DFT results

triclinic BaGa2GeSe6(010) surface in P1, No. 1 | HSE06, as a correction to r2SCAN+rVV10 (remark: from the mean of two faces 1.1 eV apart) | surface IP (HSE06): 6.29 eV | depth of the HSE06 conduction band minimum below the vacuum level: 3.51 eV
tetragonal CuCo2F6 in P42/mnm, No. 136 | hybrid DFT (HSE06) | calculated energy band gap: 3.11 eV
cubic Co4HfGa3 in Im-3m, No. 229 | MACE-MPA-0 (machine-learned potential) | G_VRH: 69.19 GPa | modulus of elasticity (Hill average): 183.0 GPa | Γ-point frequency of the computational cell's topmost phonon branch: 236.3 cm^-1 | ΔH_mix relative to CoGa (Pm-3m) and CoHf (Pm-3m): -25.50 meV/atom | Poisson's ratio ν_H in the Hill approximation: 0.322 | polycrystalline longitudinal elastic wave velocity v_l: 5.120 km/s
Ba2GaNbO6 in P4/mmm | MACE-MPA-0 (machine-learned potential) | incompressibility: 136 GPa
monoclinic MgSbF5 in P21/c, No. 14 | an optimally tuned hybrid with spin-orbit coupling | calculated energy band gap: 7.90 eV
ZrNiGe4 in P4/mmm, +1% biaxial strain in the (001) plane | MACE-MPA-0 (machine-learned potential) (remark: doubtful: it relaxed to a cell whose proportions differ from the given one's by over 8%) | strain energy per atom: 0.876 meV/atom | average in-plane stress (tensile positive): 0.770 GPa
monoclinic HfZr2Pd4P4 in Pm, No. 6 | DFT (r2SCAN) | interband ε_2 at 3 eV: 15 | interband ε_2 at 5 eV: 8.3
monoclinic K2CdI4 in P21/m, No. 11 | r2SCAN+rVV10 | energy above hull (E_hull): 15 meV/atom | E_coh: 2.54 eV/atom | ρ: 3.96 g/cm³ | E_form (SOC): -1.244 eV/atom
RbTcF8 in P4/nmm | DFT (r2SCAN) | Tc–F nearest-neighbor distance: 1.89 Å | Rb–F nearest-neighbor distance: 2.98 Å
rock-salt MnSe | DFT (r2SCAN) | bulk-to-shear modulus ratio: 1.77 | longitudinal wave velocity: 4.77 km/s | S-wave velocity V_S: 2.71 km/s | v_m: 3.01 km/s | Debye temperature: 331 K | amorphous limit of the lattice thermal conductivity: 0.77 W m-1 K-1 [experimental value: Debye temperature = 360 K (cubic)]
triclinic PtSi3As2 in P1, No. 1, 300 K | DFT (r2SCAN) | median free path ℓ of the phonons that carry heat: 230 nm | median v_g of heat-carrying phonons: 2.9 km/s | median relaxation time of heat-carrying phonons: 69 ps
rhombohedral TlBi2GaO6 in R3, No. 146 | DFT (r2SCAN) | calculated energy band gap: 2.41 eV
orthorhombic CrCoSi in Pnma, No. 62, double counting: fixed, bands: pbesol, kelvin: 600 | PBEsol+DMFT at 600 K with a fixed double counting | spectral weight on magnetic ions normalised to the total at the poorer edge of the DMFT energy gap, assigned 0 if there is no gap or a broad band sets it: 0.00 %
orthorhombic WO3(110) surface in Pbcn, No. 60, terminated by WO0.5 (out of WO) over 0.5 O (out of WO) and 2 O | DFT (r2SCAN) | surface formation energy: 0.57 J/m^2
tetragonal CoNiPdPt in I-4m2, No. 119 | DFT (r2SCAN) | interband ε_2 at 0.5 eV: 80 | interband ε_2 at 0.75 eV: 37 | interband ε_2 at 1 eV: 37 | interband ε_2 at 1.25 eV: 37 | interband ε_2 at 1.5 eV: 33 | interband ε_2 at 2 eV: 30
monoclinic K3ZnFe2F9 in C2, No. 5 | r2SCAN+U | AFM–PM transition temperature T_N: 38 K | mean-field ordering temperature: 74 K | Weiss constant θ: -84 K | width of the magnon spectrum: 9.3 meV | highest magnon speed: 3.4 km/s | minimum magnon velocity v_min: 2.3 km/s
rhombohedral BaAl2O(BO3)2 in R32, No. 155 | derived from diffusion Monte Carlo on cohesion (with LDA's fixed nodes) and from the RPA on formation and cohesion (on r2SCAN's orbitals) | RPA underbinding in the cohesive energy: 0.28 eV/atom
monoclinic PtAg2Au in C2/m, No. 12 | DFT (r2SCAN) | electronic density of states at the Fermi level N(E_F): 0.34 per eV per atom
FER-type zeolite SiO2 in Immm, No. 71 | r2SCAN shifted to the HSE06 gap | threshold energy for direct absorption of 1 per micrometer: 9.19 eV | calculated optical absorption onset relative to E_g: 1.71 eV | threshold energy for direct absorption of 10 per micrometer: 9.50 eV | 589 nm absorption coefficient due to k-conserving transitions: 0.00 per μm | ideal solar cell efficiency for a 0.5 μm thick absorber with direct absorption only: 0.0 %
defect chalcopyrite HgGa2S4, 600 K | DFT (r2SCAN) | cubic force at classical thermal amplitudes (% of harmonic): 27 | 100 × τ_4ph⁻¹/τ_total⁻¹ for heat-carrying modes: 27 | coherence contribution to lattice thermal conductivity in percent: 12
monoclinic PtO(PO4) in C2/c, No. 15 | DFT (r2SCAN) | elastic stiffness constant C11: 316 GPa | elastic stiffness constant C12: 43.6 GPa | elastic stiffness constant C13: 115 GPa | elastic stiffness constant C22: 93.6 GPa | elastic stiffness constant C23: 53.3 GPa | elastic stiffness constant C33: 233 GPa
YFeC2 in Cc | DFT (r2SCAN) | product of resistivity and electron mean free path along the least favourable axis: 317 ×10⁻¹⁶ Ω m²
beta-SnWO4 | DFT (r2SCAN) | dominant Raman mode frequency: 116 cm^-1 | integrated intensity of the strongest Raman line as a percentage of the total: 26 | scattering efficiency per unit path length and solid angle of the strongest Raman peak: 490 ×10⁻⁹ per cm per sr | spectrally integrated Raman efficiency (all bands): 1900 ×10⁻⁹ per cm per sr | directionally averaged high-frequency permittivity: 4.01
tetragonal CuAs2O4 in P42/mbc, No. 135 | HSE06+D3 | V/N: 14.4 Å^3/atom [experimental value: volume = 14.65 Å³/atom (diffraction)]